Calculated properties

- Ta₃VSe₆ (P6₃22): HSE06 calculated band gap 0.00 eV
- Cs₂H₂SiP₄O₁₄ (101̄) surface (P1̄), terminated by H (out of HP), with O, Cs, O, P (out of HP) and O beneath, from the bulk band edges: r2SCAN valence band maximum below the vacuum level 6.54 eV
- LiI₇ (P1̄): r2SCAN+rVV10 average Bader volume per Li atom 4.3 Å³, average Bader volume per I atom 46.4 Å³
- HgSnI₂ (R3m): r2SCAN+rVV10 calculated direct gap Eg,dir with spin-orbit coupling included 1.50 eV
- K₆U₅O₁₅(AsO₄)₂ (P2₁/c): r2SCAN principal EFG component Vzz at the As site 8.85 ×10²¹ V/m², As-site field-gradient asymmetry parameter 0.93, absolute value of the nuclear quadrupole coupling constant of arsenic 66.6 MHz, highest nuclear quadrupole resonance frequency of arsenic 37.8 MHz
- aluminum tantalate (C2/m), point defect V_{O}, Wyckoff position 4i (0.14, 0, 0.03): r2SCAN with HSE06 band edges (remark: further charges may be stable) 300 K emission peak width (FWHM) for capture of a VBM hole by the +1 charge state 0.80 eV
- R-3 MgPdF6(0001) on Fm-3m CaF2(111): r2SCAN+rVV10 work of separation 0.41 J/m2, shortest interfacial contact distance 1.90 Å, interface dipole potential 1.50 eV
- Ti4SiN3 (P63/mmc), (10-12) surface: r2SCAN work function Φ 3.37 eV
- LaY3S4 (Cmmm): r2SCAN VLT (10 nm film) 74 %, width of the energy range where the principal components of Re ε differ in sign 0.00 eV, average interband contribution to Im(ε) in the 800–2500 nm range 3.6
- CsLaGeSe₄ (P2₁): r2SCAN+SOC r2SCAN band gap with spin-orbit coupling 2.00 eV
- NaPbBiS₃ (P2₁/m): r2SCAN+rVV10 E above hull 12 meV per atom, cohesive energy (E_coh) 3.48 eV/atom, crystallographic density Dx 6.04 g/cc, formation enthalpy with spin-orbit coupling -0.711 eV/atom
- CmIr₂P₂ (P4/nmm): r2SCAN E_form -1.04 eV/atom
- EuGd₄N₅ (I4/mmm): r2SCAN calculated band gap 0.00 eV
- Al₄C₂SeS (I4̄): r2SCAN average LO phonon energy 69 meV
- La₂Ir₃ZnP₄ (P4̄m2): r2SCAN average volume per atom 17.3 Å³/atom
- tin(II) iodide (201) surface (C2/m), I-terminated, with I and Sn beneath, from the bulk band edges: r2SCAN+rVV10 valence band maximum below the vacuum level 5.71 eV [experiment: SnI2 (C2/m): surface ionisation energy 5.64 eV (film, UPS)]